Within r²SCAN+U, MgV3O8 (Cm, #8) is found to have a V/N of 11.4 Å³ per atom.
Within PBEsol, In2AsPS6 (Pmmm, #47) is found to have a V/N of 23.2 Å³ per atom.
Within r²SCAN+rVV10, ZnN4H8Cl2 (C2/m, #12) is found to have a V/N of 9.2 Å³ per atom. In the lab, ZnN4H8Cl2 (C2/m) shows a volume of 9.44 Å³/atom (diffraction).
Within r²SCAN, Rb4SSe (P4/mmm) (+1% biaxial strain in the (001) plane) is found to have a V/N of 41.7 Å³ per atom.
Within r²SCAN+SOC, matlockite-type PbFBr is found to have a V/N of 22.6 Å³ per atom. Experimentally, it has a volume of 22.10 Å³/atom (diffraction).
L12 VPd3 was studied in r²SCAN+rVV10, where its V/N equals 14.4 Å³ per atom. Measurements on VPd3 (I4/mmm) find a volume of 14.34 Å³/atom (diffraction).
Sc2ZnAl5 (Pbam) was studied in r²SCAN, where its V/N equals 16.9 Å³ per atom.
CuBe2CoO4 (P-3m1, #164) was studied in r²SCAN+U, where its V/N equals 8.3 Å³ per atom.
FeCoNiPt (Pmmm) was studied in r²SCAN, where its V/N equals 12.3 Å³ per atom.
Within r²SCAN, GdSb2O4Cl (P4/mmm, #123) is found to have a V/N of 15.9 Å³ per atom.
Na7Pr16CuGeRu7O48 (P-1, #2) was studied in r²SCAN, where its V/N equals 12.9 Å³ per atom.
LiPd3H4 (Pbam, #55) was studied in r²SCAN, where its V/N equals 9.2 Å³ per atom.
Within r²SCAN, Ta5Co4P4 (I4/m, #87) is found to have a V/N of 13.1 Å³ per atom.
Within SevenNet-0 (machine-learned potential), Ag (Fm-3m) (-1.5% biaxial strain in the (110) plane) is found to have a V/N of 17.9 Å³ per atom. Experiment gives unstrained Ag (Fm-3m) a volume of 16.87 Å³/atom (diffraction).
Ti4Co5Al (P4/mmm, #123) was studied in PET-OMat-S (machine-learned potential), where its V/N equals 13.0 Å³ per atom.
CaMg2Pd4Sn (R-3m) was studied in r²SCAN, where its V/N equals 17.6 Å³ per atom.
Within r²SCAN+rVV10, NbV3O10 (P-4m2, #115) is found to have a V/N of 12.8 Å³ per atom.
Within PBEsol, V3Cr2 (Fmmm, #69) is found to have a V/N of 12.1 Å³ per atom.
Within PET-OMAD-S (machine-learned potential), Tl2Se (thallous selenide) (P-3m1, #164) is found to have a V/N of 30.8 Å³ per atom.
La3MnWO6S3 (P63/m, #176) was studied in r²SCAN, where its V/N equals 15.4 Å³ per atom.
Within r²SCAN+rVV10, Ba4TiAs4 (P42/nmc, #137) is found to have a V/N of 33.9 Å³ per atom. Experimentally, Ba4TiAs4 (P-43n) has a volume of 33.94 Å³/atom (diffraction).
Within r²SCAN+D3(BJ), WTi2S2Se4 (Cm, #8) is found to have a V/N of 20.4 Å³ per atom.
Within r²SCAN+rVV10, KAcCdSe3 (P21/m, #11) is found to have a V/N of 33.6 Å³ per atom.
Within r²SCAN, Ba(BF4)(PF6) (P-62m) is found to have a V/N of 14.8 Å³ per atom.
Within r²SCAN+U, CoMnFeO4 (P4122, #91) is found to have a V/N of 10.8 Å³ per atom.
Within r²SCAN, Ti5Al3 (Cmmm, #65) is found to have a V/N of 16.4 Å³ per atom.
Within r²SCAN+rVV10, K3LaTb2Se6 (C2/m, #12) is found to have a V/N of 29.7 Å³ per atom.
Within MS-B86bl, LiAg2SO4F (P-42m, #111) is found to have a V/N of 13.6 Å³ per atom.
AlVO4 (F-43m) (at 1.5 GPa) was studied in MACE-MPA-0 (machine-learned potential), where its V/N equals 21.5 Å³ per atom.
NHS2O4Cl2 (P21/c, #14) was studied in r²SCAN+rVV10, where its V/N equals 16.0 Å³ per atom. In experiments on it, the volume is 16.59 Å³/atom (diffraction).
Within LDA, AgRbK2OI2 (I4mm, #107) is found to have a V/N of 31.0 Å³ per atom.
HgZn3Se2Te2 (R3m, #160) was studied in MACE-MPA-0 (machine-learned potential), where its V/N equals 28.4 Å³ per atom.